First-principles data

r²SCANh run on Mg16TeS15 (I-43m, no. 217) finished: V/N = 23 Å^3/atom
PBEsol run on intermetallic PdHgIn4 (P4/mmm, no. 123) finished: V/N = 24 Å^3/atom
PBE+U run on hexagonal HoMnO3 (P6_3cm, no. 185) finished: V/N = 13 Å^3/atom [experiment: volume = 12.43 Å³/atom (diffraction)]
r²SCAN+U run on perovskite YbNiO3 (P2_1/c, no. 14) finished: V/N = 10 Å^3/atom [experiment: volume = 10.35 Å³/atom (diffraction)]
LDA run on lutetium thallium selenide LuTlSe2 (R-3m, no. 166) finished: V/N = 26 Å^3/atom
r²SCAN run on Mg2RhH4 (Immm) finished: V/N = 11 Å^3/atom
r²SCAN run on iron cobalt boride FeCoB (Fmmm, no. 69) finished: V/N = 9 Å^3/atom
r²SCAN run on Yb3OSF5 (Pm, no. 6) finished: V/N = 13 Å^3/atom
optB88-vdW run on strontium telluride SrTe (P6_3/mmc, no. 194), at 4.5 GPa finished: V/N = 34 Å^3/atom
r²SCAN run on barium europium vanadium oxide Ba2EuV2O8 (R-3m, no. 166) finished: V/N = 15 Å^3/atom
r²SCAN run on Ca2SiO4 (Imma, no. 74) finished: V/N = 12 Å^3/atom [experiment: Ca2SiO4 (P21/c): volume = 12.37 Å³/atom (diffraction)]
r²SCAN run on lanthanum niobium oxide LaNb3O9 (C2, no. 5) finished: V/N = 14 Å^3/atom
r²SCAN run on intermetallic Ag4InGa2 (Cmmm, no. 65) finished: V/N = 19 Å^3/atom
r²SCAN run on SrCu2GeSi (I4mm, no. 107) finished: V/N = 18 Å^3/atom
r²SCAN run on SrPtAl2Si (I4mm) finished: V/N = 20 Å^3/atom
r²SCAN+U run on CuZnP2O7 (P2_1/c, no. 14) finished: V/N = 11 Å^3/atom